Simulation summary

r2SCAN gives MnV2S4 [C2/m, #12] a bulk elastic modulus of 75 GPa. PBEsol predicts that Sc2HfRh2 [P-3m1, #164] has a bulk elastic modulus of 123 GPa. r2SCAN predicts that Y3Pd3InAl2 [Amm2, #38] has a bulk elastic modulus of 99 GPa. r2SCAN+rVV10 predicts that C12H17ClN2OS [P-1, #2] has a bulk elastic modulus of 12 GPa. r2SCAN+rVV10 gives GaZrSe [P4/nmm, #129] a bulk elastic modulus of 111 GPa. r2SCAN gives Sc4CPSe2 [P2/m, #10] a bulk elastic modulus of 106 GPa. r2SCAN gives Ba3NiZn3 [C2/m] a bulk elastic modulus of 23 GPa. r2SCAN+rVV10 predicts that CaMgSb [I4/mmm, #139] has a bulk elastic modulus of 48 GPa. r2SCAN predicts that YBi3Ru4O14 [R-3m, #166] has a bulk elastic modulus of 192 GPa. PET-OMAD-S (machine-learned potential) gives NbPt5Zn2 [I4/mmm, #139] a bulk elastic modulus of 212 GPa. r2SCAN predicts that NaAgI6 [P-1, #2] has a bulk elastic modulus of 7 GPa. PET-OMAD-S (machine-learned potential) gives Zr5C [R-3m, #166] a bulk elastic modulus of 90 GPa. r2SCAN predicts that BiInRuO6 [P-31c] has a bulk elastic modulus of 113 GPa. r2SCAN+rVV10 gives V2O5 [P21/c] a bulk elastic modulus of 22 GPa. Measurements on V2O5 (Pmmn) find a bulk modulus of 50 GPa. r2SCAN gives KNp(SO4)2 [P-1] a bulk elastic modulus of 53 GPa. PET-MAD-S 1.6 (machine-learned potential) predicts that Ag2HgSnS4 [I-42m, #121] has a bulk elastic modulus of 53 GPa. r2SCAN predicts that LaAg(SO4)2 [P-3m1, #164] has a bulk elastic modulus of 63 GPa. PBE predicts that skutterudite CeOs4P12 has a bulk elastic modulus of 176 GPa. Experiment gives CeOs4P12 (Im-3) a bulk modulus of 150 GPa (filled skutterudite, LaFe4P12 type, x-ray diffraction). r2SCAN predicts that CuBSeS [I2_12_12_1, #24] has a bulk elastic modulus of 109 GPa. r2SCAN gives M-gadolinium niobate a bulk elastic modulus of 143 GPa. Measurements on GdNbO4 (C2/c) find a bulk modulus of 164 GPa (powder, high-pressure X-ray diffraction). r2SCAN+rVV10 predicts that CsCuZrSe3 [Cmcm, #63] has a bulk elastic modulus of 40 GPa. r2SCAN gives lithium pertechnetate [P-1, #2] a bulk elastic modulus of 28 GPa. r2SCAN predicts that La2Mg16Ga [R3m, #160] has a bulk elastic modulus of 41 GPa. r2SCAN+rVV10 gives ordered PdSe0.5S0.5 [P-4m2, #115] a bulk elastic modulus of 104 GPa.